First-principles data

HSE06 run on AsH4Mn3O8 (Pnma, No. 62) finished: theoretical least direct gap = 3.02 eV
r2SCAN run on Nd3TaO7 (C2221) (remark: 4f levels left out) finished: theoretical least direct gap = 4.31 eV, theoretical band gap with spin-orbit coupling = 3.96 eV, theoretical least direct gap with spin-orbit coupling = 4.19 eV
r2SCAN run on CuHfS4Sc (Imma, No. 74) finished: theoretical least direct gap = 0.18 eV, theoretical band gap with spin-orbit coupling = 0.18 eV
HSE06 run on Au2BaO16S4 (C2/m, No. 12) finished: theoretical least direct gap = 3.59 eV, theoretical band gap with spin-orbit coupling = 3.65 eV, theoretical least direct gap with spin-orbit coupling = 3.67 eV
HSE06 run on Ag2InS4Sc (I-4, No. 82) finished: theoretical least direct gap = 2.69 eV, theoretical band gap with spin-orbit coupling = 2.59 eV
HSE06 run on AgHgGaBr4 (I-4) finished: theoretical least direct gap = 2.87 eV, theoretical band gap with spin-orbit coupling = 2.31 eV, theoretical least direct gap with spin-orbit coupling = 2.81 eV
HSE06 run on CsAl(SeO4)2 (P-3) finished: theoretical least direct gap = 5.99 eV, theoretical band gap with spin-orbit coupling = 5.87 eV
HSE06 run on LiO6UV (P-1, No. 2) finished: theoretical least direct gap = 4.27 eV, theoretical band gap with spin-orbit coupling = 3.88 eV, theoretical least direct gap with spin-orbit coupling = 3.99 eV
HSE06 run on BaSb2Te4 (Cmcm, No. 63) finished: theoretical least direct gap = 0.42 eV, theoretical band gap with spin-orbit coupling = 0.06 eV, theoretical least direct gap with spin-orbit coupling = 0.06 eV
r2SCAN+rVV10 run on Ga2Mg2Te5 (P-3m1, No. 164) finished: theoretical least direct gap = 0.44 eV
HSE06 run on AlBa3P3 (Cmce, No. 64) finished: theoretical least direct gap = 1.36 eV, theoretical band gap with spin-orbit coupling = 1.31 eV
r2SCAN+rVV10 run on CsFO2Se (P21/m, No. 11) finished: theoretical least direct gap = 3.87 eV
HSE06 run on α-BaZr(PO4)2 (C2/m) finished: theoretical least direct gap = 6.20 eV
r2SCAN+rVV10 run on C26H24CuN6O6 (P-1, No. 2) finished: theoretical least direct gap = 2.17 eV
r2SCAN+rVV10 run on ClO2Rb5 (I4/mcm, No. 140) finished: theoretical least direct gap = 1.54 eV
HSE06 run on Bi3ClO4 (C2/c, No. 15) finished: theoretical least direct gap = 3.72 eV
HSE06 run on Au3TaTe4 (P-43m, No. 215) finished: theoretical least direct gap = 1.95 eV
HSE06 run on Cs2Cu2Te3 (P-1) finished: theoretical least direct gap = 1.31 eV, theoretical band gap with spin-orbit coupling = 0.94 eV, theoretical least direct gap with spin-orbit coupling = 1.19 eV
HSE06 run on Bi2Rh2VY (Pmn21, No. 31) finished: theoretical least direct gap = 1.08 eV, theoretical band gap with spin-orbit coupling = 0.81 eV, theoretical least direct gap with spin-orbit coupling = 1.05 eV
HSE06 run on GeLaSe3 (P21/c, No. 14) finished: theoretical least direct gap = 2.51 eV, theoretical band gap with spin-orbit coupling = 2.26 eV
HSE06 run on C6Cs2K4Pd3 (C2221, No. 20) finished: theoretical least direct gap = 2.35 eV
HSE06 run on H6IrNa3 (Pnma, No. 62) finished: theoretical least direct gap = 4.66 eV, theoretical band gap with spin-orbit coupling = 4.30 eV, theoretical least direct gap with spin-orbit coupling = 4.30 eV
HSE06 run on Ag2CrF5 (Immm, No. 71) finished: theoretical least direct gap = 3.42 eV
HSE06 run on CaTi2O5 (Pmmn) finished: theoretical least direct gap = 4.83 eV, theoretical band gap with spin-orbit coupling = 4.83 eV
HSE06 run on KHC5O4S2 (P21/c) finished: theoretical least direct gap = 1.65 eV, theoretical band gap with spin-orbit coupling = 1.65 eV
HSE06 run on CrKO6Te (P312, No. 149) finished: theoretical least direct gap = 2.61 eV, theoretical band gap with spin-orbit coupling = 2.54 eV
HSE06 run on Lu2O2(O2) (C2/m) finished: theoretical least direct gap = 5.96 eV
HSE06+D3 run on chalcopyrite silver gallium ditelluride finished: theoretical least direct gap = 1.39 eV, theoretical band gap with spin-orbit coupling = 1.17 eV, density = 6.15 g/cm³, energy above competing phases = -19 meV/atom; vs measured: band gap = 1.32 eV (chalcopyrite, 298 K, direct), band gap = 1.32 eV, density = 6.08 g/cm³ (chalcopyrite, 298 K)
HSE06 run on RbK3Np2Te6 (C2/m) finished: theoretical least direct gap = 1.02 eV
r2SCAN+rVV10 run on KAc5Se8 (I-4) finished: theoretical least direct gap = 2.42 eV, theoretical band gap with spin-orbit coupling = 2.24 eV
HSE06 run on Cs3P7 (P41, No. 76) finished: theoretical least direct gap = 3.13 eV, theoretical band gap with spin-orbit coupling = 3.07 eV
HSE06 run on Sr5CaTe6 (C2/m) finished: theoretical least direct gap = 3.04 eV, theoretical band gap with spin-orbit coupling = 2.11 eV, theoretical least direct gap with spin-orbit coupling = 2.83 eV